First-principles data

## Ca2Cu2Pt in Immm
r2SCAN results
mean Bader charge on calcium atoms: 1.35 e
mean Bader charge on platinum atoms: -1.62 e
mean Bader charge on copper atoms: -0.54 e

## 2D heterostructure HfS3/InSe
r²SCAN+rVV10 with HSE06 band edges results
remark: this method failed a lab check: barrier for holes
valence band offset ΔE_v (positive if lower in HfS3): 0.0866 eV

## HfNiRhTi in F-43m
r2SCAN results
interband part of Im ε(ω) at a photon energy of 0.5 eV: 100
interband part of Im ε(ω) at a photon energy of 0.75 eV: 34
interband part of Im ε(ω) at a photon energy of 1 eV: 21
interband part of Im ε(ω) at a photon energy of 1.25 eV: 20
interband part of Im ε(ω) at a photon energy of 1.5 eV: 13
interband part of Im ε(ω) at a photon energy of 2 eV: 6.9

## Mg2CdZnTe4 in I-42m
PBEsol+D3 results
electron effective mass: 0.13 m_0

## stannite Cu2Se4SnZn, valence-band holes
r²SCAN + SOC results
remark: The undoped crystal's own electrons and holes change the coefficient by 10 μV/K or more up to 10¹⁹ per cm³ at 300 K, up to 10²⁰ at 600 K and up to 10²⁰ at 900 K, and the second set's often at heavier doping and lower temperature too. Those values, of which some even have their sign reversed, hang on the gap, and on giving electrons and holes the same relaxation time. r2SCAN usually makes a gap too narrow. HSE06 gives these bands a gap of 0.57 eV
maximum S²σ/τ at room temperature: 13 ×10¹⁰ W/(m K² s)
maximum S²σ/τ at 600 K: 41 ×10¹⁰ W/(m K² s)
maximum S²σ/τ at 900 K: 69 ×10¹⁰ W/(m K² s)

## La2OS2 in Pnma
r2SCAN results
V_zz at the O nucleus: 0.29 ×10²¹ V/m²
quadrupole asymmetry parameter for oxygen: 0.87
O quadrupolar coupling magnitude: 0.178 MHz
highest pure quadrupole resonance frequency of oxygen: 0.048 MHz

## BaGa2O4 in Cmc21
r2SCAN results
effective electron mass in the c direction: 0.36 m_0
electron mass parallel to the b-axis: 0.37 m_0
conduction-band effective mass along a: 0.41 m_0

## P21/m Ir4Si5(10-1) on R-3m YOF(0001)
r²SCAN+rVV10 with HSE06 band edges results
remark: this method failed a lab check: a barrier's change between two metals on one substrate
φ_Bn: 2.83 eV
φ_Bp: 3.83 eV

## IrS4Sn in P2/m
rVV10 results
electronic DOS in a window of about ±0.2 eV centered on the Fermi energy: 0.505 states/eV per atom

## Ca3F2O12Ta4 in R-3m
an estimate of Ce³⁺'s light (r²SCAN+U ΔSCF and a learned potential's force constants) results
estimated Ce³⁺ Stokes shift: 0.27 eV
estimated FWHM of each of the two Ce³⁺ emission bands at room temperature: 208 meV

## dolomite-type B2MgO6Sn, V_B center
HSE06 results
(−/2−) thermodynamic transition level above the valence band edge: 3.66 eV
(−/2−) thermodynamic transition level below the conduction band edge: 2.19 eV
(2−/3−) thermodynamic transition level above the valence band edge: 4.21 eV
(2−/3−) thermodynamic transition level below the conduction band edge: 1.63 eV

## F2MoO in Immm
r²SCAN+U+rVV10 results
Mo–O nearest-neighbor distance: 1.89 Å
Mo–F nearest-neighbor distance: 2.07 Å

## Pb6S2SeTe3 in C2, Se_S^× center (site 1 of 2), 36-atom host supercell, chemical potentials taken from the elemental phases
PBEsol results
E_form: -0.03 eV

## BaNi5Sb2 in Immm, 121Sb Mössbauer spectrum
r2SCAN results
δ(Sb) relative to InSb: 1.78 mm/s
Mössbauer quadrupole coupling of antimony: 5.62 mm/s
V_zz at the Sb nucleus: -12.8 ×10²¹ V/m²
quadrupole asymmetry parameter for antimony: 0.30

## monoclinic BiO2(100) deposited on tetragonal SeO2(100)
r²SCAN+rVV10 with HSE06 band edges results
valence band offset ΔE_v (positive if lower in SeO2): 2.66 eV
conduction band offset ΔE_c (positive if lower in SeO2): -0.05 eV

## BaAgCrTe3 in P21/m
r2SCAN results
maximum local spin moment: 3.323 μB

## BaO6PtTe in P312, (11-22)-oriented surface, top layer O, then 2 O, from the bulk band edges
r2SCAN results
surface ionization energy: 6.22 eV

## GeO3Pt in C2/c
r2SCAN results
magnetization M: 0.00 μB per atom

## Hg2Se3Zn in Cc, valence-band holes
r²SCAN + SOC results
remark: The undoped crystal's own electrons and holes change the coefficient by 10 μV/K or more up to 10¹⁹ per cm³ at 300 K, up to 10²⁰ at 600 K and up to 10²⁰ at 900 K, and the second set's often at heavier doping and lower temperature too. Those values, of which some even have their sign reversed, hang on the gap, and on giving electrons and holes the same relaxation time. r2SCAN usually makes a gap too narrow. HSE06 gives these bands a gap of 0.47 eV
thermoelectric power (TEP) at 900 K with doping of 1e+18 per cubic centimetre: -66 μV/K
thermoelectric power (TEP) at 900 K with doping of 1e+19 per cubic centimetre: 2 μV/K
thermoelectric power (TEP) at 900 K with doping of 1e+20 per cubic centimetre: 234 μV/K
thermoelectric power (TEP) at 900 K with doping of 1e+21 per cubic centimetre: 122 μV/K

## I2OTa in C2/m, V_O center, equilibrated with the crystal's decomposition phases
r²SCAN+rVV10 with HSE06 band edges results
formation energy at the VBM for charge state +2: 0.30 eV
formation energy at the VBM for charge state +1: 1.12 eV

## hexagonal BaNiO3(11-20) deposited on tetragonal Ba2HfS4(001)
r²SCAN+rVV10 with HSE06 band edges results
valence band offset ΔE_v (positive if lower in Ba2HfS4): -2.16 eV
conduction band offset ΔE_c (positive if lower in Ba2HfS4): -0.585 eV

## Mg2ZnO3 in P21/m
PBEsol results
V/N: 9.5 A^3/atom

## Sc3SbTe2 in Immm
Eliashberg theory (on r²SCAN's linear response, with PBEsol's spin-orbit correction) results
Sommerfeld coefficient γ (r2SCAN, SOC-corrected where applicable): 12.36 mJ/(mol K²)
anisotropic Eliashberg T_c (r2SCAN, with any spin-orbit correction): 0.2 K
EPC constant λ: 0.38
T_c (isotropic Migdal–Eliashberg): 0.2 K
clean-limit London penetration depth (r2SCAN, with any spin-orbit correction): 56 nm
r2SCAN superconducting coherence length in the clean limit, including any spin-orbit correction: 2859 nm

## Si2TeZr5 in I4/mcm, (101)-oriented surface, top layer a half-occupied layer of Zr, then Zr and Si
r2SCAN results
surface energy σ: 1.99 J/m2